DFT results

Ta5Sn [Cmmm]
functional: r2SCAN meta-GGA
C11: 302 GPa
C12: 122 GPa
C13: 149 GPa
C22: 314 GPa
C23: 163 GPa
C33: 260 GPa

AlI2Br [C2/m]
functional: r2SCAN+D3(BJ)
calculated E_g: 3.68 eV

hexagonal MgSSeZn [P6₃mc, #186], at 1 GPa
functional: r2SCAN meta-GGA
length of lattice vector a: 3.995 Å
c lattice constant: 12.95 Å
crystal density: 3.726 g/cm³
avg. NN distance r_NN: 2.383 Å
shortest S–X distance (X in the first shell): 2.328 Å
largest S–ligand distance in the first coordination shell: 2.423 Å

monoclinic As₄Fe [C2/m, #12], at T = 300 K
functional: r2SCAN meta-GGA
cutoff frequency for 50% of the phonon heat transport in 100 nm grains: 113 cm⁻¹
cutoff frequency for 90% of the phonon heat transport in 100 nm grains: 221 cm⁻¹

Ti3Ir2Zn3 [P-62m]
functional: r2SCAN meta-GGA
unscreened free-carrier plasma energy ħω_p: 3.16 eV
lowest bare plasma energy over all polarisations: 3.01 eV
first (lowest) plasmon energy: 14.01 eV
solar absorptance of an opaque sample: 41 %
daylight transmittance of a 10 nm film: 20 %
width of the hyperbolic region: 0.00 eV

orthorhombic CaCu₂O₃ [Cmmm, #65]
functional: r2SCAN+U
convex hull distance ΔE_hull: 39 meV/atom
crystal density: 5.01 g/cm³

monoclinic CsF₃Na [C2/m, #12]
functional: r2SCAN meta-GGA
electron effective mass perpendicular to the bc plane: 42 m_e

BiTiSe2 [P2/c]
functional: r2SCAN meta-GGA
volume per atom: 24.8 Å³/atom

monoclinic Sc₈Se₉Te₃ [C2, #5], +1.5% (010) biaxial strain
functional: HSE06 hybrid DFT
calculated lowest direct bandgap: 1.277 eV
E_strain: 3.263 meV/atom
mean biaxial stress (tension positive): 1.389 GPa

tetragonal CaSrTe₂ [P4/mmm, #123], at T = 300 K
functional: r2SCAN+rVV10
lattice component of thermal conductivity (κ_l): 7.6 W/mK
isotopically pure lattice thermal conductivity: 7.7 W/mK
polycrystalline lattice thermal conductivity (100 nm grain size): 4.8 W/mK
thermal diffusivity due to phonons: 6.5 mm²/s
volumetric heat capacity at constant volume: 1.17 MJ/(m³ K)
heat-capacity-weighted anharmonic linewidth (% of frequency): 1.5

orthorhombic Bi₂Ge₂Sc₅ [Cmce, #64]
functional: r2SCAN meta-GGA
ΔH_f: -0.90 eV per atom

VGa12Al6 [R-3]
functional: r2SCAN meta-GGA
unsigned quadrupole coupling constant (QCC) of Al: 6.28 MHz
highest Al NQR frequency: 1.88 MHz

TiB₂(101̄1)/Si₃Ge(210) [diamond structure (310)] interface
functional: r2SCAN+rVV10
d_min (film–substrate): 2.03 Å
interfacial dipole energy: -0.04 eV

orthorhombic Au₆In₂La [Immm, #71]
functional: r2SCAN meta-GGA
ΔH_f: -0.40 eV per atom

tetragonal AgCd₂GaTe₄ [I4̄2m, #121]
functional: r2SCAN+rVV10
lattice contribution to the thermal conductivity at 300 K, maximized over direction (Boltzmann equation, r2SCAN functional): 2.08 W/mK

tetragonal AgCa₈Cu₃ [P422, #89]
functional: r2SCAN meta-GGA
frequency of the lowest Γ-point optical mode (negative values denote imaginary frequencies): -63.11 cm⁻¹

hexagonal GeS₂Ta [P6₃/mmc, #194]
functional: r2SCAN meta-GGA
Fermi-level DOS including spin-orbit effects: 0.29 per eV per atom

orthorhombic CrMg₃N₄ [Pmn2₁, #31]
functional: r2SCAN meta-GGA
remark: signs depend on the cell's orientation
d33 coefficient for second-harmonic generation: -12.8 pm/V
d32 coefficient for second-harmonic generation: 7.11 pm/V
d31 coefficient for second-harmonic generation: 2.67 pm/V

trigonal Li₂Se₄V₃ [P3̄m1, #164]
functional: HSE06 hybrid DFT
calculated E_g: 2.93 eV

hexagonal Ca₃N₃Ru [P6₃/m, #176]
functional: r2SCAN meta-GGA
electric field gradient (EFG) V_zz at calcium nuclei: 5.09 ×10²¹ V/m²
EFG asymmetry parameter η at the Ca site: 0.31
unsigned quadrupole coupling constant (QCC) of Ca: 5.02 MHz
highest Ca NQR frequency: 1.07 MHz
electric field gradient (EFG) V_zz at ruthenium nuclei: 3.97 ×10²¹ V/m²
EFG asymmetry parameter η at the Ru site: 0.40

cubic O₆ScY₃ [Ia3̄, #206], holes
functional: HSE06+SOC
remark: The holes are so heavy that they may hop rather than move in bands, which the calculation assumes
thermopower at 300 K for a doping level of 1e+18 cm⁻³: 756 μV K⁻¹
thermopower at 300 K for a doping level of 1e+19 cm⁻³: 557 μV K⁻¹
thermopower at 300 K for a doping level of 1e+20 cm⁻³: 359 μV K⁻¹
thermopower at 300 K for a doping level of 1e+21 cm⁻³: 164 μV K⁻¹

tetragonal C₂Hf₃N₂Ti [P4/mmm, #123]
functional: DFT (PBEsol)
frequency of the lowest Γ-point optical mode (negative values denote imaginary frequencies): 108.7 cm⁻¹
phonon contribution to the basal-plane electrical resistivity at 300 K: 15.25 micro-ohm cm
ρ_c (phonon-limited, 300 K): 20.39 micro-ohm cm
electron-phonon coupling constant λ: 0.470
average distance an electron travels between collisions at 300 K: 7.541 nm

α-bismuth oxide
functional: r2SCAN shifted to the HSE06 gap+SOC
direct absorption onset at α = 1 μm⁻¹: 3.25 eV
calculated offset of the absorption onset above the band gap: 0.16 eV
direct absorption onset at α = 10 μm⁻¹: 3.52 eV
α at 589 nm (direct transitions only): 0.00 per μm
η_max of an ideal 0.5 μm thick solar cell (direct transitions only): 2.3 %

zinc-blende GaN [F-43m]
functional: HSEsol
volume per atom: 11.1 Å³/atom
expt.: GaN (P63mc): volume = 11.52 Å³/atom (diffraction)